compound & symmetry & system & experiment & theory & remark & result \\
\hline
C1 Hf2 N2 Nb1 & P3̄m1, #164 & - & - & PET-OMat-S (machine-learned potential) & - & lowest optical phonon at the zone centre (negative if imaginary) 106.0 cm⁻¹ \\
Li2 O4 Rb2 Sn1 & P1̄, #2 & gap: G0W0, wavelength: 589, thickness: 500 & - & r²SCAN & - & calculated Kane energy of the transition across the least direct gap 0.58 eV \\
ordered In₀.₄Ga₀.₆Sb & Imm2, #44 & - & In0.4Ga0.6Sb (alloy, F-43m): band gap = 0.4 eV (polycrystal, 300 K, electrical and optical) & r²SCAN & doubtful: the gap is so narrow that the bands may be crossed or inverted & calculated band gap 0.09 eV \\
Cs2O & I41/amd & - & Cs2O (anti-CdCl2 type, R-3m): density = 4.6 g/cm³ (powder, directly observed, not X-ray density) & GGA-PBEsol & - & density 4.29 g/cm³ \\
Co1 Ga1 Sc1 & Pnma, #62 & - & - & r²SCAN & - & volume 15.9 Å³ per atom \\
Li3 O8 Y3 Zr1 & C222, #21 & - & - & HSE & - & calculated least direct gap 5.92 eV; density 4.27 g/cm³; energy above competing phases 50 meV/atom \\
thallous iodide (TlI) & Cmcm, #63 & - & formation enthalpy = -123.8 kJ/mol (298 K) & r²SCAN & - & formation energy -0.87 eV per atom \\
Hf1 S3 Te1 Zr1 & Cm, #8 & sheet, 3-layer & - & rVV10 & - & cleavage energy 0.37 J/m² \\
EuClF & P4/nmm & - & - & r²SCAN+U, with Eu²⁺ and U = 5 eV & - & position of the lowest empty 4f level by r2SCAN+U 13.3 eV; position of the highest filled 4f level by r2SCAN+U 2.7 eV \\
AlB2-type ZrB2 & P6/mmm & +1.6% uniaxial strain along [11-20] & unstrained ZrB2 (P6/mmm): volume = 10.18 Å³/atom (diffraction) & rev-vdW-DF2 & - & volume 10.4 Å³ per atom \\
vacancy-ordered double perovskite thallium zirconium chloride & Fm3̄m, #225 & - & density = 4.65 g/cm³ & r²SCAN & - & density 4.64 g/cm³; energy above competing phases -81 meV/atom; cohesive energy 3.73 eV/atom \\
As1 I1 Mg1 Se2 & C2/m, #12 & - & - & r²SCAN+rVV10 & - & hole mass in the heaviest direction 3.307 mₑ; holes' distance to the next band at their edge 0.25 eV; limited density-of-states mass of the electrons 0.82 mₑ \\
As3 Co5 La1 & Cmcm, #63 & - & - & r²SCAN & - & density 8.20 g/cm³; energy above competing phases 79 meV/atom; cohesive energy 4.44 eV/atom; states at Fermi level 0.31 per eV per atom \\
molybdic oxide (MoO₃) & R3m, #160 & - & - & r²SCAN+D4 & - & net magnetic moment 0.00 μB per atom \\
rock-salt AgBr & Fm-3m & - & volume = 24.04 Å³/atom (diffraction) & r²SCAN & - & volume 24.2 Å³ per atom \\
NaLiZnSe2 & P3m1 & - & - & a calculation of effective masses (r²SCAN on HSE06's structure, without spin-orbit coupling) & - & hole mass in the lightest direction 1.09 mₑ; hole mass in the heaviest direction 5.22 mₑ; holes' distance to the next band at their edge 0.00 eV; electrons' least distance to the next band, among the states near their edge 2.99 eV; holes' least distance to the next band, among the states near their edge 0.00 eV; mean mass of the heavier carrier in r2SCAN 1.48 mₑ \\
LiZnI5 & P2 & - & - & r²SCAN & - & volume 43.8 Å³ per atom \\
Al2 C2 Sr1 & P3̄m1, #164 & - & - & r²SCAN+rVV10 & - & hole mass in the heaviest direction 1.42 mₑ; holes' distance to the next band at their edge 0.00 eV; electrons' least distance to the next band, among the states near their edge 3.06 eV; holes' least distance to the next band, among the states near their edge 0.00 eV; limited density-of-states mass of the electrons 1.06 mₑ \\
Ge1 P1 Pt5 & P4/mmm, #123 & - & - & r²SCAN & - & width of the hyperbolic range of photon energy 0.00 eV; chroma C* 3; lightness L* 81; redness a* 1; yellowness b* -3; least plasma energy over polarisations 3.13 eV \\
lanthanum silver oxysulfide (LaAgOS) & P4/nmm, #129 & - & - & HSE & - & calculated band gap 2.38 eV \\
chalcopyrite BeSiN2 & I-42d & -0.8% uniaxial strain along [001] & - & HSE06@PBE & - & calculated band gap 4.79 eV \\
C1 F1 K1 O3 Zn1 & P6̄c2, #188 & - & - & r²SCAN & - & net magnetic moment 0.00 μB per atom \\
Cl1 H2 Na2 P1 & Pm, #6 & - & - & PBEsol+D3 & - & calculated band gap 0.00 eV \\
Cs1 F1 La1 N1 & R3m, #160 & -1.5% [112̄0] uniaxial strain & - & GGA-PBE & - & energy relative to the unstrained cell 1.413 meV/atom; uniaxial stress, positive in tension -1.223 GPa \\
chalcopyrite GaSb₀.₅As₀.₅ & - & - & - & r²SCAN & - & formation energy -0.33 eV per atom \\
Po3TeO9 & R-3 & - & - & r²SCAN+rVV10 & - & formation energy -1.11 eV per atom \\
Co3 Li1 Rh4 & P4/mmm, #123 & compare: mixture & - & BEEF-vdW against the same mixture & - & energy in BEEF-vdW above the mixture of its competing phases 85 meV per atom \\
Li1 Mn2 N1 Rh1 & P4/mmm, #123 & - & - & r²SCAN & - & formation energy -0.45 eV per atom \\
gallium antimonide-I & - & - & shear modulus = 34 GPa (polycrystal, 298 K), Young's modulus = 76 GPa (cubic, 298 K), C11 = 88.5 GPa (single crystal, 298 K, adiabatic), C12 = 40.3 GPa (cubic), C44 = 43.2 GPa (cubic), Poisson's ratio = 0.31 (zincblende) & r²SCAN & - & shear modulus (Hill average) 31.87 GPa; Young's modulus (Hill average) 79.40 GPa; elastic constant C11 83.36 GPa; elastic constant C12 36.39 GPa; elastic constant C44 39.09 GPa; Poisson's ratio (Hill average) 0.246 \\
Ge1 Hf1 Si1 & Cmcm, #63 & compare: mixture & - & RPBE against the same mixture & - & energy in RPBE above the mixture of its competing phases 45 meV per atom \\
Mn1 N1 Sb1 U1 & P4/nmm, #129 & compare: mixture & - & LDA & - & volume in LDA 16.14 Å³ per atom; formation energy in LDA -0.657 eV per atom; largest moment on an atom in LDA 2.32 μB \\
NbMo3N4 & P-6m2 & - & - & r²SCAN & - & formation energy -0.69 eV per atom \\